{"formula": "V2CAs MAX phase", "xc": "r2SCAN meta-GGA", "superconducting energy gap [meV]": 0.29, "relative variation of the superconducting energy gap Δ [%]": 51, "London penetration length [nm]": 59, "coherence length in the superconducting state [nm]": 170, "renormalized Sommerfeld coefficient γ_0(1 + λ_ep) [mJ/(K² mol of formula units)]": 8.6, "DOS at E_F summed over both spin channels [per eV per atom]": 0.62, "experiment": "Sommerfeld coefficient 11.68 mJ/(mol K²) (MAX phase, low-temperature heat capacity)"}
{"formula": "tetragonal HfO2", "case": "under an applied pressure of 7.5 GPa", "xc": "r2SCAN meta-GGA", "S_298.15 [J/(mol K)]": 56.79, "experiment": "HfO2 (phase not stated) at ambient pressure: standard entropy 14.18 cal/(mol K) (298 K)"}
{"formula": "Ca4Pt", "sg": "I41/amd, #141", "xc": "r2SCAN meta-GGA", "ΔE_hull [meV/atom]": 11, "energy of cohesion [eV atom⁻¹]": 3.31, "electronic density of states at the Fermi level N(E_F) [per eV per atom]": 0.59, "unenhanced Sommerfeld coefficient γ [mJ/(mol K²)]": 7.00, "crystal density [g/cc]": 3.41, "spin-orbit-corrected formation energy per atom [eV atom⁻¹]": -0.488}
{"formula": "Zr8Ga2C3N3", "sg": "P-3m1, #164", "xc": "r2SCAN meta-GGA", "ΔE_hull [meV/atom]": 62, "energy of cohesion [eV atom⁻¹]": 6.80, "electronic density of states at the Fermi level N(E_F) [per eV per atom]": 0.20, "unenhanced Sommerfeld coefficient γ [mJ/(mol K²)]": 7.7, "crystal density [g/cc]": 6.75}
{"formula": "Zr3Fe8Cu", "sg": "R3m, #160", "xc": "r2SCAN meta-GGA", "ΔE_hull [meV/atom]": 73, "energy of cohesion [eV atom⁻¹]": 4.94, "electronic density of states at the Fermi level N(E_F) [per eV per atom]": 0.70, "unenhanced Sommerfeld coefficient γ [mJ/(mol K²)]": 19.8, "crystal density [g/cc]": 7.64}
{"formula": "LiAlSe2", "sg": "I-42d", "xc": "r2SCAN+rVV10, quasi-harmonic to first order, at constant pressure, with the electrons' part, if any", "heat capacity at constant pressure at 300 K (r2SCAN) [J/(mol K)]": 88.8}
{"formula": "Sr4RhAu", "sg": "P4/mmm, #123", "xc": "r2SCAN meta-GGA", "ΔE_hull [meV/atom]": 28, "energy of cohesion [eV atom⁻¹]": 3.05, "electronic density of states at the Fermi level N(E_F) [per eV per atom]": 0.21, "unenhanced Sommerfeld coefficient γ [mJ/(mol K²)]": 2.94, "crystal density [g/cc]": 5.24, "spin-orbit-corrected formation energy per atom [eV atom⁻¹]": -0.378}
{"formula": "rock-salt ScS", "sg": "Fm-3m", "xc": "r2SCAN with the coupling to phonons", "r2SCAN electronic specific heat coefficient γ, including any spin-orbit correction [mJ/(mol K²)]": 4.56, "experiment": "Sommerfeld coefficient 5.16 mJ/(mol K²) (below 9 K, from the specific heat, on a polycrystal)"}
{"formula": "GdYbRh2B2N2", "sg": "P4mm, #99", "xc": "r2SCAN meta-GGA", "ΔE_hull [meV/atom]": 0.0, "energy of cohesion [eV atom⁻¹]": 6.08, "electronic density of states at the Fermi level N(E_F) [per eV per atom]": 0.67, "unenhanced Sommerfeld coefficient γ [mJ/(mol K²)]": 12.56, "crystal density [g/cc]": 9.52, "spin-orbit-corrected formation energy per atom [eV atom⁻¹]": -1.226}
{"formula": "Fe3In4", "sg": "C2/m, #12", "case": "under an applied pressure of 8 GPa", "xc": "PBEsol+DMFT", "Sommerfeld parameter γ [mJ/(mol K²)]": 96.88}
{"formula": "AgTaF6", "sg": "P-31c", "xc": "r2SCAN meta-GGA", "50 K vibrational entropy [J/(mol K)]": 57.6, "100 K vibrational entropy [J/(mol K)]": 116.8, "200 K vibrational entropy [J/(mol K)]": 204.8, "298 K vibrational entropy [J/(mol K)]": 268.8, "600 K vibrational entropy [J/(mol K)]": 395.2, "1000 K vibrational entropy [J/(mol K)]": 493.6}
{"formula": "Ta2CrFe2Ru", "sg": "C2/m, #12", "xc": "PBEsol+DMFT", "Sommerfeld parameter γ [mJ/(mol K²)]": 23.826}
{"formula": "AgZnF6", "sg": "R-3", "xc": "r2SCAN meta-GGA", "isochoric heat capacity C_V at T = 50 K [J/(mol K)]": 36.0, "isochoric heat capacity C_V at T = 100 K [J/(mol K)]": 90.4, "isochoric heat capacity C_V at T = 200 K [J/(mol K)]": 148.0, "isochoric heat capacity C_V at T = 298 K [J/(mol K)]": 171.2, "isochoric heat capacity C_V at T = 600 K [J/(mol K)]": 191.2, "isochoric heat capacity C_V at T = 1000 K [J/(mol K)]": 196.8}
{"formula": "C49 TiSi2", "sg": "Cmcm", "xc": "PBEsol+DMFT", "Sommerfeld parameter γ [mJ/(mol K²)]": 1.809, "experiment": "TiSi2 (face-centred orthorhombic, Fddd): Sommerfeld coefficient 3.36 mJ/(mol K²) (single crystal, low-temperature heat capacity)"}
{"formula": "TiMnCoSn", "sg": "F-43m, #216", "xc": "r2SCAN meta-GGA", "isochoric heat capacity C_V at T = 50 K [J/(mol K)]": 29.6, "isochoric heat capacity C_V at T = 100 K [J/(mol K)]": 65.2, "isochoric heat capacity C_V at T = 200 K [J/(mol K)]": 88.4, "isochoric heat capacity C_V at T = 298 K [J/(mol K)]": 94.4, "isochoric heat capacity C_V at T = 600 K [J/(mol K)]": 98.4, "isochoric heat capacity C_V at T = 1000 K [J/(mol K)]": 99.2}
{"formula": "Fe2WO6", "sg": "Pbcn", "xc": "harmonic phonons (r2SCAN+U, with PBEsol+U's Born charges)", "upper limit over lower limit of the lowest-frequency gap in the r2SCAN+U phonon spectrum (set to 1 without a gap)": 1.03, "zero-point vibrational energy (ZPVE) calculated with r2SCAN+U [meV/atom]": 70.2, "phonon entropy at 298 K calculated with r²SCAN+U [J/(mol K)]": 158.4, "vibrational heat capacity C_v at 298 K from r2SCAN+U harmonic phonons [J/(mol K)]": 168.3}
{"formula": "Cu8Au3", "sg": "C2/m, #12", "xc": "r2SCAN meta-GGA", "ΔE_hull [meV/atom]": 8, "energy of cohesion [eV atom⁻¹]": 3.80, "electronic density of states at the Fermi level N(E_F) [per eV per atom]": 0.28, "unenhanced Sommerfeld coefficient γ [mJ/(mol K²)]": 7.3, "crystal density [g/cc]": 12.57, "spin-orbit-corrected formation energy per atom [eV atom⁻¹]": -0.047}
{"formula": "Fe", "sg": "Fm-3m, #225", "case": "+1.5% [111] uniaxial strain, lateral dimensions fixed", "xc": "PBEsol+DMFT", "Sommerfeld parameter γ [mJ/(mol K²)]": 7.749, "experiment": "unstrained Fe (phase not stated): Sommerfeld coefficient 5 mJ/(mol K²) (1 to 20 K)"}
{"formula": "Sc3HfAu4", "sg": "R-3m, #166", "xc": "r2SCAN meta-GGA", "ΔE_hull [meV/atom]": 46, "energy of cohesion [eV atom⁻¹]": 4.76, "electronic density of states at the Fermi level N(E_F) [per eV per atom]": 0.73, "unenhanced Sommerfeld coefficient γ [mJ/(mol K²)]": 13.68, "crystal density [g/cc]": 11.76, "spin-orbit-corrected formation energy per atom [eV atom⁻¹]": -0.779}
{"formula": "SrZr2NbN5", "sg": "Pnma", "xc": "PET-MAD, harmonic, at constant volume, on a structure that the potential relaxed and DFT didn't", "constant-volume heat capacity C_V at 298 K (MLIP, harmonic approximation) [J/(mol K)]": 173.7}
{"formula": "Ta2Pd", "sg": "Fmmm, #69", "xc": "PBEsol+DMFT", "Sommerfeld parameter γ [mJ/(mol K²)]": 5.079}
{"formula": "NiIrTeO6", "sg": "P-31c, #163", "xc": "r2SCAN+U", "isochoric heat capacity C_V at T = 50 K [J/(mol K)]": 21.6, "isochoric heat capacity C_V at T = 100 K [J/(mol K)]": 62.1, "isochoric heat capacity C_V at T = 200 K [J/(mol K)]": 128.7, "isochoric heat capacity C_V at T = 298 K [J/(mol K)]": 167.4, "isochoric heat capacity C_V at T = 600 K [J/(mol K)]": 207.0, "isochoric heat capacity C_V at T = 1000 K [J/(mol K)]": 217.8}
{"formula": "Ba2RhNbO6", "sg": "Fm-3m, #225", "xc": "r2SCAN meta-GGA", "minimum optical phonon frequency ω_min at the Γ point (imaginary modes negative) [1/cm]": 124.8, "orientation-averaged linear thermal expansion coefficient α_L(300 K) [×10⁻⁶ K⁻¹]": 7.446, "Grüneisen γ(300 K)": 1.572, "molar heat capacity at constant pressure and 300 K [J/(mol K)]": 202.0, "S_298.15 [J/(mol K)]": 214.5}
{"formula": "CuAlGeSiP4", "sg": "I-4, #82", "xc": "r2SCAN, harmonic, at constant volume", "molar heat capacity at constant volume at 298 K (harmonic, r²SCAN) [J/(mol K)]": 167.2}